First-principles data

Task: estimate the r2SCAN with HSE06's opening result for amorphous SiO2/largely crystalline HfO2 with a layer of Nb-Be oxide containing 75% Nb and 25% Be (remark: a learned potential made the glass).
Answer: calculated slab energy gap (E_c − E_v) 4.149 eV

Task: estimate the HSE06 result for Al migration by the vacancy mechanism in CaF2 (Fm-3m) (fluorite-type, on Ca's site, paired with a vacancy of Ca, charge -1).
Answer: ΔE_m for 3D migration 1.53 eV and highest transition-state energy among solute hops 1.21 eV

Q: What does r2SCAN+rVV10 give for chalcopyrite CuInTe2(001) covered by tetragonal Sr3Ti2O7(001)?
A: The work of separation (WoS) is 0.36 J m-2, the smallest cross-interface atomic separation is 2.43 Å and the interfacial dipole is -2.09 eV.

Q: What does r²SCAN give for a (001) slab of YRh2Si2 (I4/mmm) (a half-occupied layer of Y termination above Si)?
A: The out-of-plane displacement of outer yttrium atoms (positive away from the slab centre) is -0.36 Å.

Task: estimate the HSE06 + spin-orbit coupling result for positive charge carriers (holes) in scheelite-type CaSeO4 (remark: The holes are so heavy that they may hop rather than move in bands, which the calculation assumes).
Answer: absolute Seebeck coefficient S(T = 300 K) at doping level N = 1e+18 cm⁻³ 812 μV K⁻¹, absolute Seebeck coefficient S(T = 300 K) at doping level N = 1e+19 cm⁻³ 614 μV K⁻¹, absolute Seebeck coefficient S(T = 300 K) at doping level N = 1e+20 cm⁻³ 416 μV K⁻¹ and absolute Seebeck coefficient S(T = 300 K) at doping level N = 1e+21 cm⁻³ 218 μV K⁻¹

Q: What does DSH give for LaYTl2S4 (P2/m) (+0.8% (001) biaxial strain)?
A: The calculated smallest direct gap is 2.918 eV.

Q: What does r²SCAN give for Y5Mg (C2/m)?
A: The magnetic moment is 0.00 μ_B/atom.

Q: What does r²SCAN give for Tb3NiSi2 (Pnma)?
A: The Tb 5d electron count per atom (filled states) is 2.1, the occupied Tb 5d band centre relative to E_F is -2.13 eV, the Ni 3d electron count per atom (filled states) is 8.8, the occupied Ni 3d band centre relative to E_F is -2.11 eV, the Si 3p electron count per atom (filled states) is 3.2 and the occupied Si 3p band centre relative to E_F is -2.24 eV.

Q: What does r2SCAN with HSE06 band edges give for F_S in CaLaGa3S7 (P21) (2a position (0.19, 0.0, 0.11), optimal growth conditions for forming this defect)?
A: The formation energy in the +1 charge state with the Fermi level at the valence band maximum is -0.60 eV and the formation energy in the -1 charge state with the Fermi level at the valence band maximum is 3.66 eV.

Task: estimate the r2SCAN+DMFT at 600 K, paramagnetic result for kagome FeSn (P6/mmm) (double counting: following, bands: r2scan, kelvin: 600).
Answer: DMFT spectral gap in the paramagnetic state 0.0 eV, largest PM-state long-lived site magnetic moment along one axis calculated with DMFT 1.66 Bohr magnetons and maximum root-mean-square z component of the instantaneous local moment in DMFT 2.28 Bohr magnetons
When FeSn (P6/mmm) is measured, the band gap is 0 eV (metallic, no gap).

Task: estimate the r²SCAN result for MgHgS2 (Pmc21) (temperature: 300 K).
Answer: lattice thermal conductivity κ_L 1.7 W m⁻¹ K⁻¹, isotope-pure lattice thermal conductivity (LTC) 1.7 W m⁻¹ K⁻¹, phonon thermal conductivity for a grain size of 100 nm 1.3 W m⁻¹ K⁻¹, lattice thermal diffusivity (D_lat) 1.1 mm²/s, ρc_v 1.55 MJ/(m³ K) and heat-capacity-weighted anharmonic phonon linewidth as a percentage of frequency 3.6

Task: estimate the r²SCAN result for Ba2AgBiO6 (Fm-3m).
Answer: DOS at E_F with SOC 0.26 per eV per atom

Task: estimate the r2SCAN+U result for MnSeO4 (Cmcm) (temperature: 300 K).
Answer: a-axis κ_ph within one 100 nm crystallite 4.4 W m⁻¹ K⁻¹, intragrain lattice thermal conductivity along b for a grain size of 100 nm 2.5 W m⁻¹ K⁻¹ and single-grain lattice thermal conductivity κ_l (c axis, 100 nm grain) 3.4 W m⁻¹ K⁻¹

Task: estimate the r²SCAN result for a neutral O vacancy in Ca4Ga2PaTaO12 (P-1).
Answer: change in net spin moment caused by a single vacancy 0.00 Bohr magnetons

Task: estimate the HSE06 result for FrLi2Te2 (P4/nmm).
Answer: calculated E_gap 0.00 eV

Task: estimate the r2SCAN-L result for Ti3Pt2NiGe3 (P3m1).
Answer: enthalpy of formation -0.78 eV/atom

Q: What does r2SCAN+U give for perovskite Mn2CrSbO6?
A: The magnetic moment is 0.00 μ_B/atom.

Q: What does r²SCAN give for CaLa2Pd4Ge3 (P-4m2)?
A: The Bader partial charge averaged over Ca sites is 1.27 e, the Bader partial charge averaged over La sites is 1.57 e, the Bader partial charge averaged over Pd sites is -0.85 e and the Bader partial charge averaged over Ge sites is -0.35 e.

Q: What does r²SCAN give for Rh2Pd4Pt5 (C2/m)?
A: The d ln M/d ln V is 2.95 and the bulk modulus −V(∂P/∂V) is 224 GPa.

Task: estimate the r2SCAN+rVV10 result for Ca2FeCoB2 (P-4m2).
Answer: partial DOS of Ca 3d states at E_F per eV and Ca atom 0.36, partial DOS of Fe 3d states at E_F per eV and Fe atom 1.38, partial DOS of Co 3d states at E_F per eV and Co atom 0.60 and partial DOS of B 2p states at E_F per eV and B atom 0.16

Q: What does r²SCAN give for VCoRhZn (F-43m)?
A: The minimum Co–Zn interatomic distance is 2.54 Å, the minimum V–Co interatomic distance is 2.54 Å and the minimum V–Rh interatomic distance is 2.54 Å.

Q: What does r²SCAN give for La2PdO4 (P4/ncc)?
A: The minimum Pd–O interatomic distance is 2.05 Å and the minimum La–O interatomic distance is 2.42 Å.

Task: estimate the r2SCAN with HSE06 band edges result for Ag vacancy in AgNb(PO4)2 (C2/m) (in the growth that favours it most) (remark: further charges may be stable).
Answer: formation energy in the -1 charge state with the Fermi level at the valence band maximum 2.27 eV

Q: What does HSE06 give for CaRhSbO6 (P-31c)?
A: The calculated E_g^dir is 1.23 eV.

Task: estimate the r2SCAN+U result for CaMn3V4O12 (C2/m).
Answer: partial DOS of Ca 3d states at E_F per eV and Ca atom 0.005, partial DOS of Mn 3d states at E_F per eV and Mn atom 0.012, partial DOS of V 3d states at E_F per eV and V atom 0.17 and partial DOS of O 2p states at E_F per eV and O atom 0.018

Task: estimate the MS2 result for θ-CuAl2.
Answer: enthalpy of formation -0.19 eV/atom
In experiments on it, the formation enthalpy is -9.75 kcal/mol, or -0.141 eV/atom (298 K).

Task: estimate the r²SCAN result for CaNiRhGa2 (I-4m2).
Answer: real relative permittivity (n² − k²) at 633 nm -6.4 and absorptive part ε_2 of the complex permittivity for 633 nm light 19

Q: What does r²SCAN give for YPtZn3 (Cmcm)?
A: The Bader partial charge averaged over Y sites is 1.81 e, the Bader partial charge averaged over Pt sites is -1.65 e and the Bader partial charge averaged over Zn sites is -0.05 e.

Q: What does PET-OMAD-S (machine-learned potential) give for the (11-20) surface of KAuCl2 (P63/mmc) (7.4 Å film)?
A: The surface energy is 0.09 J m-2.

Task: estimate the r2SCAN shifted to the HSE06 gap result for AgBiOSe (P4/nmm).
Answer: calculated E_onset − E_g 0.29 eV, direct absorption edge (α = 10 μm⁻¹) 2.22 eV, direct-transition absorption coefficient α(589 nm) 5.1 per μm and ideal solar cell efficiency η (thickness L = 0.5 μm, direct absorption) 23.6 %

Q: What does G0W0+BSE give for YCuW2O8 (P-1)?
A: The binding energy of the lowest zero-momentum exciton is 0.599 eV.

Q: What does HISS+SOC give for Sn3Si5GeC3 (Cm) (-1.5% (001) biaxial strain)?
A: The calculated smallest direct gap is 0.722 eV, the E_strained − E_unstrained is 7.386 meV atom⁻¹ and the average in-plane stress (tensile positive) is -4.555 GPa.